Calculated properties

With DFT (r2SCAN), we obtain for CoGa2Se4 (I-4) a vibrational entropy (50 K) of 30.1 J/(mol K), a vibrational entropy (100 K) of 87.5 J/(mol K), a vibrational entropy (200 K) of 181.3 J/(mol K), a vibrational entropy (298 K) of 245.0 J/(mol K), a vibrational entropy (600 K) of 363.3 J/(mol K) and a vibrational entropy (1000 K) of 451.5 J/(mol K). Calculations on Fe3PbSi2 (P-6m2) with PBEsol+DMFT yield an electronic heat capacity coefficient γ of 157.92 mJ/(mol K²). With PBEsol+DMFT, we obtain for CuPt4Pd3 (Fmmm) an electronic heat capacity coefficient γ of 25.144 mJ/(mol K²). Calculations on Ru2Rh4CoCu (C222) with PBEsol+DMFT yield an electronic heat capacity coefficient γ of 38.016 mJ/(mol K²). With DFT (r2SCAN), we obtain for CaNiGe2 (Cmcm) an isochoric heat capacity (50 K) of 26.8 J/(mol K), an isochoric heat capacity (100 K) of 63.2 J/(mol K), an isochoric heat capacity (200 K) of 87.6 J/(mol K), an isochoric heat capacity (298 K) of 94.0 J/(mol K), an isochoric heat capacity (600 K) of 98.4 J/(mol K) and an isochoric heat capacity (1000 K) of 99.2 J/(mol K). With r²SCAN+DMFT at 600 K with a fixed double counting, we obtain for Gd3Ni8Sn4 (P63mc) a magnetic ions' share of the states at the poorer edge of the gap by DMFT, taken as 0 if there is no gap or a wide band sets it of 0.00 % and an electronic heat capacity coefficient by DMFT of 40.4 mJ/(mol K²). Calculations on K4Np3HfS8 (R-3m) with r²SCAN+rVV10 yield an energy above hull of 24 meV/atom, a cohesive energy of 4.97 eV/atom, a states at Fermi level of 0.17 per eV per atom, an unenhanced Sommerfeld coefficient of 6.2 mJ/(mol K²), a density of 5.29 g/cm³ and a formation energy with spin-orbit coupling of -1.830 eV/atom. Calculations on NdNiAl4 (Cmcm) with r²SCAN+DMFT at 600 K with a fixed double counting (remark: 4f levels left out) yield a magnetic ions' share of the states at the poorer edge of the gap by DMFT, taken as 0 if there is no gap or a wide band sets it of 0.00 % and an electronic heat capacity coefficient by DMFT of 3.96 mJ/(mol K²). With r²SCAN+rVV10, we obtain for GaSnSe2 (I4/mcm) an energy above hull of 91 meV/atom, a cohesive energy of 3.46 eV/atom, a states at Fermi level of 0.30 per eV per atom, an unenhanced Sommerfeld coefficient of 2.80 mJ/(mol K²), a density of 5.51 g/cm³ and a formation energy with spin-orbit coupling of -0.483 eV/atom. Calculations on WC-type MoP (uniaxial strain ε = +1.6% along [1-100]) with PBEsol+DMFT yield an electronic heat capacity coefficient γ of 2.094 mJ/(mol K²). As measured, MoP (P-6m2) has a Sommerfeld coefficient of 2.38 mJ/(mol K²) (from the heat capacity, on a single crystal). Calculations on Tl3Br7F (Cm) with r²SCAN+rVV10 yield an energy above hull of 79 meV/atom, a cohesive energy of 2.38 eV/atom, a states at Fermi level of 0.23 per eV per atom, an unenhanced Sommerfeld coefficient of 5.9 mJ/(mol K²), a density of 5.86 g/cm³ and a formation energy with spin-orbit coupling of -0.693 eV/atom. With DFT (r2SCAN), we obtain for Fe5Al (Cmmm) an energy above hull of 32 meV/atom, a cohesive energy of 4.59 eV/atom, a states at Fermi level of 0.53 per eV per atom, an unenhanced Sommerfeld coefficient of 7.44 mJ/(mol K²) and a density of 7.05 g/cm³.